Calculations on Zr4Mo4Al3Ga in Amm2 (+1.2% biaxial strain in the (001) plane) with DFT-HSE06 yield a mean density of states in a window of roughly ±0.4 eV centred on E_F of 0.416 states/eV per atom and an average in-plane stress (tensile positive) of 3.737 GPa.
With DFT-PBEsol, we obtain for CdTlGaSe2Te2 in C2, #5 a theoretical E_g (direct) of 0.408 eV.
With DFT-PBEsol, we obtain for RbCdAlBr6 in P312, #149 an electron band mass of 0.37 mₑ.
With r²SCAN+U+rVV10, we obtain for Rb2MnBr4 in I4/mmm, #139 an n-type DOS effective mass of 0.51 mₑ, an effective density of states in the conduction band at 300 K of 9.2e+18 cm^-3, a ΔE to next CB (same spin) of 0.18 eV, an effective mass of holes of 3.1 mₑ, a hole density-of-states effective mass of 2.9 mₑ and a valence band effective density of states N_v at 300 K of 1.2e+20 cm^-3.
With r²SCAN+rVV10, we obtain for C10H8Er2N4O14S in C2/c, #15 a number of electrons in occupied 5d states per Er atom of 1.2, a barycentre of the filled part of the Er 5d band referenced to the valence band edge E_v of -4.11 eV, a number of electrons in occupied 2p states per C atom of 2.3, a barycentre of the filled part of the C 2p band referenced to the valence band edge E_v of -5.48 eV, a number of electrons in occupied 2p states per O atom of 4.8 and a barycentre of the filled part of the O 2p band referenced to the valence band edge E_v of -3.21 eV.
Calculations on W2AlB2 in P4/mbm, #127 with the bands' velocities (r²SCAN, with PBEsol's spin-orbit correction) yield a bare plasma frequency from the r2SCAN functional, after any correction for spin-orbit effects of 4.49 eV.
Calculations on a F_{Se} center in MgCd2ZnSe4 in I-4, #82 with r²SCAN+rVV10 with HSE06 band edges yield a transition level ε(+/−) measured from the VBM of 1.75 eV and a transition level ε(+/−) measured down from the CBM of 0.48 eV.
Calculations on MoFe3 in Fm-3m, #225 with DFT-r2SCAN yield an elastic stiffness C11 of 307 GPa, an elastic stiffness C12 of 148 GPa and an elastic stiffness C44 of 103 GPa.
Calculations on Na2ZrMo3O12 in C2/c, #15 with DFT-r2SCAN yield a mean Bader basin volume V_Bader of Na of 8.5 Å^3, a mean Bader basin volume V_Bader of Zr of 9.9 Å^3, a mean Bader basin volume V_Bader of Mo of 9.5 Å^3 and a mean Bader basin volume V_Bader of O of 14.1 Å^3.
Calculations on Sr2PdAg in P21/m, #11 with revTPSS yield a theoretical energy gap of 0.00 eV.
Calculations on Ta3C2 in R-3m with r²SCAN+rVV10 yield a ρ_calc of 14.90 g cm⁻³, a formation energy ΔE_cp relative to the most competing phases of 3 meV atom⁻¹, a crystal binding energy relative to isolated atoms of 8.82 eV per atom and a N(E_F) of 0.24 per eV per atom.
Calculations on the (100) surface of CsScO2 in Fd-3m with DFT-r2SCAN (remark: perhaps lowered by a distortion) yield an E_surf of 0.76 J m⁻².
Calculations on p-type conduction in strontium hexafluorogermanate in Fm-3m, #225 with r²SCAN with spin–orbit coupling (remark: The holes are so heavy that they may hop rather than move in bands, which the calculation assumes) yield a thermopower at 300 K for a doping level of 1e+18 cm⁻³ of 856 μV/K, a thermopower at 300 K for a doping level of 1e+19 cm⁻³ of 658 μV/K, a thermopower at 300 K for a doping level of 1e+20 cm⁻³ of 459 μV/K and a thermopower at 300 K for a doping level of 1e+21 cm⁻³ of 260 μV/K.
Calculations on a Ni_{V} center in LaV2O6(IO3) in Pbcm, #57 (site 4c at 0.47 0.25 0) with r²SCAN with HSE06 band edges yield a transition level ε(3+/2+) measured from the VBM of 0.07 eV, a transition level ε(3+/2+) measured down from the CBM of 3.88 eV, a transition level ε(2+/+) measured from the VBM of 0.84 eV, a transition level ε(2+/+) measured down from the CBM of 3.11 eV, a transition level ε(+/0) measured from the VBM of 1.52 eV and a transition level ε(+/0) measured down from the CBM of 2.43 eV.
With DFT-r2SCAN, we obtain for YV6Ge6 in P6/mmm, #191 an elastic stiffness C11 of 293 GPa, an elastic stiffness C12 of 78.7 GPa, an elastic stiffness C13 of 83.3 GPa, an elastic stiffness C33 of 328 GPa and an elastic stiffness C44 of 111 GPa.
Calculations on LaPtGa6 in P4/mmm, #123 with DFT-r2SCAN yield a number of electrons in occupied 5d states per La atom of 2.1, a band center ε_5d − E_F of occupied La states of -2.77 eV, a number of electrons in occupied 4f states per La atom of 0.2, a band center ε_4f − E_F of occupied La states of -1.33 eV, a number of electrons in occupied 5d states per Pt atom of 8.9 and a band center ε_5d − E_F of occupied Pt states of -4.11 eV.
With DFT-r2SCAN, we obtain for CuCN2 in R-3m (-1.5% uniaxial strain along [0001]) a mean density of states in a window of roughly ±0.2 eV centred on E_F of 0.473 states/eV per atom, a mean magnitude of the group velocity on the Fermi surface of 3.997 10⁵ m/s, a strain-induced change in total energy of 2.160 meV atom⁻¹ and a σ_uniaxial (tensile > 0) of -4.490 GPa.
Calculations on ScY3Ga2N6 in P3m1, #156 with DFT-r2SCAN yield a lowest optical-branch frequency at the BZ center (negative for an imaginary mode) of 54.83 cm⁻¹.
With r²SCAN with HSE06 band edges, we obtain for Cr3Ru/a-HfO2 (remark: a learned potential made the glass; doubtful) a barrier height Φ_Bp of 3.842 eV.
Calculations on MgCuZn in Imma, #74 with DFT-r2SCAN yield an elastic stiffness C11 of 174 GPa, an elastic stiffness C12 of 39.7 GPa, an elastic stiffness C13 of 63.0 GPa, an elastic stiffness C22 of 180 GPa, an elastic stiffness C23 of 55.3 GPa and an elastic stiffness C33 of 161 GPa.
With DFT-PBEsol, we obtain for BaGeAs2O8 in C2/m, #12 (-1.6% biaxial strain in the (001) plane) a cell volume per atom of 13.7 A^3/atom.
With r²SCAN with HSE06 band edges, we obtain for TaC on 3C-SiC(001) (remark: this method failed its lab check) a barrier height Φ_Bn of 0.45 eV and a barrier height Φ_Bp of 1.77 eV.
With DFT-r2SCAN, we obtain for MnFe8 in I4/mmm, #139 an interband part of Im ε(ω) at a photon energy of 3 eV of 17 and an interband part of Im ε(ω) at a photon energy of 5 eV of 6.1.
Calculations on the (100) face of YAu3 in Pmmn, #59 (YAu3-terminated, with YAu3 beneath) with DFT-r2SCAN yield an electron work function of 4.13 eV.
Calculations on EuPd2Sb2 in P4/nmm with DFT-r2SCAN yield a europium electric field gradient (V_zz) of 2.48 ×10²¹ V/m², an asymmetry parameter of the electric field gradient at Eu of 0.09, a magnitude of e²qQ/h at the Eu site of 54.2 MHz and a max. NQR freq. (Eu) of 16.2 MHz.
With HSEsol, we obtain for triclinic copper(II) tungstate in P-1, #2 (remark: not the ground state; doubtful) a theoretical max. energy gap near E_F of 2.758 eV. In experiments on it, the band gap is 2.3 eV (triclinic, wolframite-related, 300 K, optical absorption).
With r²SCAN+rVV10, we obtain for the (103) face of Ca4BiNTe in Cmcm, #63 (Ca4BiNTe-terminated, with Ca4BiNTe beneath, from the bulk band edges) a valence band maximum below the vacuum level of 3.23 eV.
With r²SCAN+rVV10, we obtain for C12H23N2P in Cmc21, #36 a m*_h,∥c of 27 mₑ and a m_h* along a of 32 mₑ.
With r²SCAN and r²SCAN+rVV10, we obtain for MgIn2Te2Se2 in C2, #5 a refractive index with the optical electric field at polar angle 5° from the z-axis and azimuthal angle 0° from the x-axis of 2.556, a n_b of 2.596 and a refractive index with the optical electric field at polar angle 85° from the z-axis and azimuthal angle 180° from the x-axis of 2.667.
With DFT-r2SCAN, we obtain for BiGaSeO6 in P-31c (at 600 K) a median mean free path (MFP) of heat-conducting phonons of 6.9 nm, a median group velocity of heat-carrying phonons of 2.4 km/s and a median heat-carrier lifetime of 3.5 ps.
With MS-PBEl, we obtain for MgYCuP2 in Cm, #8 a cell volume per atom of 19.1 A^3/atom.
Calculations on a N_{O} center in scheelite-type barium tungsten oxide in I41/a, #88 (in the growth that favours it most) with r²SCAN with HSE06 band edges yield an E_form (E_F at midgap) of 2.14 eV.